monoclinic Gd₂RbKSe₂S₂ (P2/m), (1,1) superlattice by r²SCAN (remark: doubtful: it includes the strain energy of another functional's geometry) -> ΔEf -2.1 eV atom⁻¹
tri-alpha-PbO2-type zinc tantalate, native Ta interstitial (Taᵢ), growth conditions most conducive to defect formation by r2SCAN with HSE06 band edges (remark: further charges may be stable) -> energy of formation for net charge -1 with the electron chemical potential at the VBM 9.34 eV
ZrVCo (Imma) by r²SCAN -> ε1 at 633 nm -2.4, optical dielectric constant (imaginary part, 633 nm) 31
Ti2SiO6 (P42/mcm) by r²SCAN -> volume per atom 14 Å3/atom
monoclinic La₄SiSeS₂ (P2/m) by HSE -> average DOS within approximately ±0.2 eV of the Fermi level 0.332 states/eV per atom
C (R-3m) by r2SCAN + SOC (remark: The undoped crystal's own electrons and holes change the coefficient by 10 μV/K or more up to 10²⁰ per cm³ at 300 K, up to 10²⁰ at 600 K and up to 10²⁰ at 900 K, and the second set's often at heavier doping and lower temperature too. Those values, of which some even have their sign reversed, hang on the overlap, and on giving electrons and holes the same relaxation time. r2SCAN can close a real gap. HSE06 gives these bands no gap) -> Seebeck tensor component Saa at 300 K without doping -5 uV/K, Seebeck tensor component Saa at 600 K without doping -5 uV/K, Seebeck tensor component Saa at 900 K without doping -3 uV/K, intrinsic c-axis thermopower at 300 K 13 uV/K, intrinsic c-axis thermopower at 600 K 19 uV/K, intrinsic c-axis thermopower at 900 K 26 uV/K
Y3ScBi4O12 (Pm) by rev-vdW-DF2 (remark: doubtful: it includes the strain energy of another functional's geometry) -> ΔEf -2.5 eV atom⁻¹
cubic TiCo₂Si (Fm3̄m), Si 2p, reference: silicon, in space group 227 by r²SCAN -> EB referred to the Fermi level 99.49 eV, core-level binding energy shift 0.70 eV, initial-state CLS 0.76 eV, screening contribution to ΔEB -0.06 eV
tetragonal HfSb₂ (hafnium diantimonide) (P4/nmm) by HSE -> volume per atom 24 Å3/atom; vs experiment: HfSb2 (Pnnm): volume = 24.00 Å³/atom (diffraction)
orthorhombic AlGaCuNb (Pmmm) by r²SCAN -> G-modulus 91.6 GPa, Young's modulus 229 GPa, Poisson's coefficient ν 0.25, crystal density 7.16 g/cm^3, bulk modulus 151 GPa, universal anisotropy factor AU 0.07
orthorhombic Pt₅Pd₆Zr (Immm) by r²SCAN -> Zr 4d partial density of states at the Fermi level per eV per Zr atom 0.25, Pd 4d partial density of states at the Fermi level per eV per Pd atom 0.90, Pt 5d partial density of states at the Fermi level per eV per Pt atom 1.24
SrS3 (Aea2) by PET-OMat-S+D3(BJ) (machine-learned potential) -> lowest zone-center optical phonon frequency (negative if imaginary) 30.34 cm-1
triclinic Ti₃Bi₆TeO₁₈ (P1), Pb dopant on a Bi site (PbBi), 1a site at x = 0, y = 0, z = 0, growth conditions giving the lowest defect formation energy by r2SCAN with HSE06 band edges (remark: further charges may be stable) -> energy of formation for net charge -1 with the electron chemical potential at the VBM 2.23 eV
CoPd5Pt6 (Immm) by r²SCAN -> Co 3d partial density of states at the Fermi level per eV per Co atom 0.82, Pd 4d partial density of states at the Fermi level per eV per Pd atom 1.05, Pt 5d partial density of states at the Fermi level per eV per Pt atom 1.14
triclinic CaSiAs₂S₆ (P1) by r²SCAN -> volume per atom 26 Å3/atom
orthorhombic Ru₃V₂Si (Cmmm) by r²SCAN -> Vzz(Si) -0.68 ×10²¹ V/m², ηQ(Si) 0.07